DFT results

Q: What does PBEsol give for MgCd2BeTe4 (magnesium cadmium beryllium telluride) (space group Pm, #6)?
A: The computed minimum vertical band gap is 1.344 eV.

Q: What does HSEsol give for ordered GaAs0.4Sb0.6(100) surface (space group I-4m2, #119) (6.3 Å film)?
A: The computed minimum vertical band gap is 0.791 eV.

Task: estimate the r2SCAN0 result for RbBr3 (rubidium bromide) (space group R-3m, #166).
Answer: computed minimum vertical band gap 4.585 eV

Q: What does GW (G0W0 from r2SCAN) give for NaInS2 (space group I-42d)?
A: The computed minimum vertical band gap is 3.638 eV.

Q: What does LDA give for Cs2U2O7 (cesium uranium oxide) (space group C2/m, #12)?
A: The computed minimum vertical band gap is 1.528 eV.

Q: What does PBEsol give for NaCuC2 (sodium copper carbide) (space group P4/mmm, #123)?
A: The computed minimum vertical band gap is 0.922 eV.

Task: estimate the HSE06+D3(BJ) result for O3 S1 (space group P-42_1c, #114) (at 2 GPa).
Answer: computed minimum vertical band gap 7.660 eV

Task: estimate the CAM-B3LYP result for Bi2 S2 Se1 (space group R-3m, #166) (+1.6% uniaxial strain along [1-100], other dimensions held).
Answer: computed minimum vertical band gap 4.205 eV

Task: estimate the HSE06 result for PbMgSe2 (space group Pmc21) (on the lattice of PbCdSe2).
Answer: computed minimum vertical band gap 2.705 eV and median optical excitation energy 5.441 eV

Task: estimate the HSE06 result for Ba2 Bi1 O6 Sb1 (space group C2/m, #12) (+3% uniaxial strain along [100]).
Answer: computed minimum vertical band gap 3.873 eV

Task: estimate the evGW0@r2SCAN result for Al5 C3 N1 (space group P6_3mc, #186) (-1.5% biaxial strain in the (10-10) plane).
Answer: computed minimum vertical band gap 2.434 eV

Q: What does CAM-B3LYP give for H1 K1 P1 (space group P1, #1)?
A: The computed minimum vertical band gap is 5.589 eV.

Task: estimate the HISS result for columbite TiO2 (+1.8% shear strain between [001] and [100]).
Answer: computed minimum vertical band gap 5.015 eV
In experiments on unstrained TiO2 (anatase, I41/amd), the smallest direct gap is 3.98 eV (experiment quoted from earlier work).

Q: What does r²SCAN give for Ge2 Se6 Sn1 (space group C2/c, #15)?
A: The computed minimum vertical band gap is 1.582 eV.

Q: What does DD-RSH-CAM give for MgLu2O4 (magnesium lutetium oxide) (space group Fd-3m, #227)?
A: The computed minimum vertical band gap is 7.270 eV.

Task: estimate the B3PW91 result for Cu2 Ge1 Mg1 Se4 (space group I-42m, #121) (on the lattice of Cu2CdGeSe4).
Answer: computed minimum vertical band gap 1.441 eV

Task: estimate the DD-r2SCANH result for CH7Al3O (space group P-1, #2).
Answer: computed minimum vertical band gap 4.210 eV

Q: What does PBEsol give for matlockite (PbFCl)?
A: The computed minimum vertical band gap is 3.354 eV.
Experimentally, it has an optical gap of 4.59 eV (single crystal, transmission edge).

Q: What does TPSS give for Ba1 N1 O1 Y1 (space group P4/mmm, #123) (remark: doubtful: the gap is so narrow that the bands may be crossed or inverted)?
A: The computed minimum vertical band gap is 0.017 eV.

Task: estimate the HSE06 result for Ag1 Cu1 Hg1 S4 Sn1 (space group I-4, #82).
Answer: computed minimum vertical band gap 0.871 eV

Q: What does HSE06+D3(BJ) give for C22H12Se4 (space group P-1, #2)?
A: The computed minimum vertical band gap is 2.378 eV and the directional harmonic mean hole mass ⟨1/m_h*⟩⁻¹ is 2.206 m0.

Q: What does HSE06 give for Ca2LaTaO6 (calcium lanthanum tantalum oxide) (space group R-3, #148) (at 20 GPa)?
A: The computed minimum vertical band gap is 5.548 eV.

Q: What does CAM-B3LYP give for Ag1 C1 N1 S1 (space group C2/c, #15)?
A: The computed minimum vertical band gap is 6.825 eV.

Q: What does AK13 give for Ba3ZrTi2O9 (barium zirconium titanium oxide) (space group Amm2, #38) (+1% biaxial strain in the (001) plane)?
A: The computed minimum vertical band gap is 2.622 eV.